Task: estimate the r2SCAN meta-GGA result for EuHfP2 (R-3m).
Answer: formation energy relative to the convex hull 0.0 meV/atom, cohesive energy Ec 5.35 eV atom⁻¹, N(EF) 0.48 per eV per atom, unrenormalized Sommerfeld coefficient γ0 4.48 mJ/(mol K²), density ρ 7.63 g/cm³ and formation energy per atom including spin-orbit coupling -1.526 eV atom⁻¹

Q: What does r2SCAN meta-GGA give for PdIn3Sn (C2/m)?
A: The formation energy relative to the convex hull is 113 meV/atom, the cohesive energy Ec is 3.10 eV atom⁻¹, the N(EF) is 0.40 per eV per atom, the unrenormalized Sommerfeld coefficient γ0 is 4.70 mJ/(mol K²), the density ρ is 7.77 g/cm³ and the formation energy per atom including spin-orbit coupling is -0.191 eV atom⁻¹.

Task: estimate the r2SCAN meta-GGA result for YMgRh2Si2 (P-3m1).
Answer: formation energy relative to the convex hull 80 meV/atom, cohesive energy Ec 5.26 eV atom⁻¹, N(EF) 0.38 per eV per atom, unrenormalized Sommerfeld coefficient γ0 5.34 mJ/(mol K²) and density ρ 6.18 g/cm³

Q: What does r2SCAN meta-GGA give for La4Co3Ga16 (P4/mmm)?
A: The formation energy relative to the convex hull is 68 meV/atom, the cohesive energy Ec is 3.74 eV atom⁻¹, the N(EF) is 0.19 per eV per atom, the unrenormalized Sommerfeld coefficient γ0 is 10.3 mJ/(mol K²) and the density ρ is 7.10 g/cm³.

Q: What does r2SCAN meta-GGA give for Hf2Fe3Ir (P63/mmc)?
A: The formation energy relative to the convex hull is 38 meV/atom, the cohesive energy Ec is 6.08 eV atom⁻¹, the N(EF) is 0.53 per eV per atom, the unrenormalized Sommerfeld coefficient γ0 is 7.50 mJ/(mol K²), the density ρ is 13.36 g/cm³ and the formation energy per atom including spin-orbit coupling is -0.453 eV atom⁻¹.

Q: What does r2SCAN meta-GGA give for Y3Cu4Ge2 (P-62m)?
A: The formation energy relative to the convex hull is 56 meV/atom, the cohesive energy Ec is 4.51 eV atom⁻¹, the N(EF) is 0.47 per eV per atom, the unrenormalized Sommerfeld coefficient γ0 is 9.90 mJ/(mol K²) and the density ρ is 6.72 g/cm³.

Task: estimate the r2SCAN meta-GGA result for HfRh5P (P4/mmm).
Answer: formation energy relative to the convex hull 13 meV/atom, cohesive energy Ec 6.07 eV atom⁻¹, N(EF) 0.52 per eV per atom, unrenormalized Sommerfeld coefficient γ0 8.61 mJ/(mol K²), density ρ 11.76 g/cm³ and formation energy per atom including spin-orbit coupling -0.792 eV atom⁻¹

Task: estimate the r2SCAN meta-GGA result for LaSc3Zn2 (P4/mmm).
Answer: formation energy relative to the convex hull 46 meV/atom, cohesive energy Ec 3.40 eV atom⁻¹, N(EF) 0.70 per eV per atom, unrenormalized Sommerfeld coefficient γ0 9.84 mJ/(mol K²) and density ρ 5.00 g/cm³

Task: estimate the r2SCAN meta-GGA result for Ti3Ir2Ga (P4/mmm).
Answer: formation energy relative to the convex hull 40 meV/atom, cohesive energy Ec 5.97 eV atom⁻¹, N(EF) 0.62 per eV per atom, unrenormalized Sommerfeld coefficient γ0 8.76 mJ/(mol K²), density ρ 10.76 g/cm³ and formation energy per atom including spin-orbit coupling -0.778 eV atom⁻¹

Task: estimate the r2SCAN meta-GGA result for CaZn4 (I4/mmm).
Answer: formation energy relative to the convex hull 24 meV/atom, cohesive energy Ec 1.84 eV atom⁻¹, N(EF) 0.46 per eV per atom, unrenormalized Sommerfeld coefficient γ0 5.40 mJ/(mol K²) and density ρ 5.42 g/cm³

Task: estimate the r2SCAN meta-GGA result for Co4CuAl12 (C2/m).
Answer: formation energy relative to the convex hull 2 meV/atom, cohesive energy Ec 4.25 eV atom⁻¹, N(EF) 0.24 per eV per atom, unrenormalized Sommerfeld coefficient γ0 9.5 mJ/(mol K²) and density ρ 4.43 g/cm³

Q: What does r2SCAN meta-GGA give for YbPtGe (Pnma)?
A: The formation energy relative to the convex hull is 6 meV/atom, the cohesive energy Ec is 4.96 eV atom⁻¹, the N(EF) is 0.96 per eV per atom, the unrenormalized Sommerfeld coefficient γ0 is 6.78 mJ/(mol K²), the density ρ is 12.77 g/cm³ and the formation energy per atom including spin-orbit coupling is -1.112 eV atom⁻¹.
Experimentally, YbPtGe (Pnma) has a Sommerfeld coefficient of 209.1 mJ/(mol K²) (in the ferromagnetic state, from the specific heat, on a single crystal).

Q: What does r²SCAN+rVV10 give for Sr2PdAuSb2 (P-6m2)?
A: The formation energy relative to the convex hull is 0.0 meV/atom, the cohesive energy Ec is 3.96 eV atom⁻¹, the N(EF) is 0.21 per eV per atom, the unrenormalized Sommerfeld coefficient γ0 is 3.00 mJ/(mol K²), the density ρ is 7.29 g/cm³ and the formation energy per atom including spin-orbit coupling is -1.005 eV atom⁻¹.

Task: estimate the r²SCAN+rVV10 result for K3Cr3TaSe8 (R-3m).
Answer: formation energy relative to the convex hull 42 meV/atom, cohesive energy Ec 4.00 eV atom⁻¹, N(EF) 0.16 per eV per atom, unrenormalized Sommerfeld coefficient γ0 5.7 mJ/(mol K²), density ρ 4.90 g/cm³ and formation energy per atom including spin-orbit coupling -1.066 eV atom⁻¹

Q: What does r2SCAN meta-GGA give for ZrMnSi2 (Pbam)?
A: The formation energy relative to the convex hull is 8 meV/atom, the cohesive energy Ec is 5.21 eV atom⁻¹, the N(EF) is 0.34 per eV per atom, the unrenormalized Sommerfeld coefficient γ0 is 3.20 mJ/(mol K²) and the density ρ is 5.65 g/cm³.

Q: What does r2SCAN meta-GGA give for Ca2CuAu4Ge3 (P-4m2)?
A: The formation energy relative to the convex hull is 54 meV/atom, the cohesive energy Ec is 3.78 eV atom⁻¹, the N(EF) is 0.33 per eV per atom, the unrenormalized Sommerfeld coefficient γ0 is 7.9 mJ/(mol K²), the density ρ is 9.52 g/cm³ and the formation energy per atom including spin-orbit coupling is -0.463 eV atom⁻¹.

Q: What does r2SCAN meta-GGA give for Cu2ZrGa (P63/mmc)?
A: The formation energy relative to the convex hull is 21 meV/atom, the cohesive energy Ec is 4.45 eV atom⁻¹, the N(EF) is 0.42 per eV per atom, the unrenormalized Sommerfeld coefficient γ0 is 4.00 mJ/(mol K²) and the density ρ is 7.91 g/cm³.

Q: What does r2SCAN meta-GGA give for LaRhPd2Al4 (R-3m)?
A: The formation energy relative to the convex hull is 89 meV/atom, the cohesive energy Ec is 4.85 eV atom⁻¹, the N(EF) is 0.42 per eV per atom, the unrenormalized Sommerfeld coefficient γ0 is 7.84 mJ/(mol K²) and the density ρ is 6.48 g/cm³.

Task: estimate the r2SCAN meta-GGA result for BaMgZn2Ga (Imm2).
Answer: formation energy relative to the convex hull 60 meV/atom, cohesive energy Ec 2.17 eV atom⁻¹, N(EF) 0.53 per eV per atom, unrenormalized Sommerfeld coefficient γ0 6.25 mJ/(mol K²) and density ρ 5.07 g/cm³

Task: estimate the r²SCAN+rVV10 result for CsUSe2 (R-3m).
Answer: formation energy relative to the convex hull 0.0 meV/atom, cohesive energy Ec 4.67 eV atom⁻¹, N(EF) 0.10 per eV per atom, unrenormalized Sommerfeld coefficient γ0 0.96 mJ/(mol K²), density ρ 6.53 g/cm³ and formation energy per atom including spin-orbit coupling -1.597 eV atom⁻¹

Task: estimate the r2SCAN meta-GGA result for Zr3ON (R-3).
Answer: formation energy relative to the convex hull 38 meV/atom, cohesive energy Ec 6.89 eV atom⁻¹, N(EF) 0.50 per eV per atom, unrenormalized Sommerfeld coefficient γ0 5.85 mJ/(mol K²) and density ρ 6.99 g/cm³

Q: What does r2SCAN meta-GGA give for CaYbCu2Sb2 (P-3m1)?
A: The formation energy relative to the convex hull is 0.0 meV/atom, the cohesive energy Ec is 3.62 eV atom⁻¹, the N(EF) is 0.22 per eV per atom, the unrenormalized Sommerfeld coefficient γ0 is 3.06 mJ/(mol K²), the density ρ is 7.06 g/cm³ and the formation energy per atom including spin-orbit coupling is -0.778 eV atom⁻¹.

Task: estimate the r2SCAN meta-GGA result for Y3RuGe2 (Pnma).
Answer: formation energy relative to the convex hull 46 meV/atom, cohesive energy Ec 5.21 eV atom⁻¹, N(EF) 0.58 per eV per atom, unrenormalized Sommerfeld coefficient γ0 8.22 mJ/(mol K²) and density ρ 6.17 g/cm³

Q: What does r2SCAN meta-GGA give for Sc2Pd2Ge3 (Cmcm)?
A: The formation energy relative to the convex hull is 64 meV/atom, the cohesive energy Ec is 4.75 eV atom⁻¹, the N(EF) is 0.51 per eV per atom, the unrenormalized Sommerfeld coefficient γ0 is 8.40 mJ/(mol K²) and the density ρ is 7.04 g/cm³.

Q: What does r2SCAN meta-GGA give for Zr6CoSb2 (P-62m)?
A: The formation energy relative to the convex hull is 0.0 meV/atom, the cohesive energy Ec is 5.49 eV atom⁻¹, the N(EF) is 0.66 per eV per atom, the unrenormalized Sommerfeld coefficient γ0 is 13.95 mJ/(mol K²), the density ρ is 7.38 g/cm³ and the formation energy per atom including spin-orbit coupling is -0.610 eV atom⁻¹.

Task: estimate the r2SCAN meta-GGA result for Ca3Ir4Sn4 (I-43m).
Answer: formation energy relative to the convex hull 47 meV/atom, cohesive energy Ec 4.90 eV atom⁻¹, N(EF) 0.67 per eV per atom, unrenormalized Sommerfeld coefficient γ0 17.4 mJ/(mol K²), density ρ 8.83 g/cm³ and formation energy per atom including spin-orbit coupling -0.544 eV atom⁻¹

Task: estimate the r2SCAN meta-GGA result for Ti5Ge4 (P41212).
Answer: formation energy relative to the convex hull 0.0 meV/atom, cohesive energy Ec 5.06 eV atom⁻¹, N(EF) 0.66 per eV per atom, unrenormalized Sommerfeld coefficient γ0 13.95 mJ/(mol K²) and density ρ 6.11 g/cm³

Q: What does r2SCAN meta-GGA give for Mn2CuGe (P4/mmm)?
A: The formation energy relative to the convex hull is 12 meV/atom, the cohesive energy Ec is 3.70 eV atom⁻¹, the N(EF) is 0.35 per eV per atom, the unrenormalized Sommerfeld coefficient γ0 is 3.24 mJ/(mol K²) and the density ρ is 7.46 g/cm³.

Task: estimate the r2SCAN meta-GGA result for Fe6RhPd (Cmmm).
Answer: formation energy relative to the convex hull 47 meV/atom, cohesive energy Ec 4.76 eV atom⁻¹, N(EF) 0.61 per eV per atom, unrenormalized Sommerfeld coefficient γ0 11.52 mJ/(mol K²) and density ρ 8.86 g/cm³

Task: estimate the r2SCAN meta-GGA result for Y2Au2Zn3 (C2/m).
Answer: formation energy relative to the convex hull 30 meV/atom, cohesive energy Ec 3.42 eV atom⁻¹, N(EF) 0.45 per eV per atom, unrenormalized Sommerfeld coefficient γ0 7.35 mJ/(mol K²), density ρ 9.32 g/cm³ and formation energy per atom including spin-orbit coupling -0.655 eV atom⁻¹

Q: What does r2SCAN meta-GGA give for Ti8VGe2 (C2/m)?
A: The formation energy relative to the convex hull is 97 meV/atom, the cohesive energy Ec is 4.81 eV atom⁻¹, the N(EF) is 0.81 per eV per atom, the unrenormalized Sommerfeld coefficient γ0 is 21.0 mJ/(mol K²) and the density ρ is 5.24 g/cm³.

Q: What does r2SCAN meta-GGA give for Ru2Ga (I4/mmm)?
A: The formation energy relative to the convex hull is 65 meV/atom, the cohesive energy Ec is 5.30 eV atom⁻¹, the N(EF) is 0.65 per eV per atom, the unrenormalized Sommerfeld coefficient γ0 is 4.56 mJ/(mol K²) and the density ρ is 10.92 g/cm³.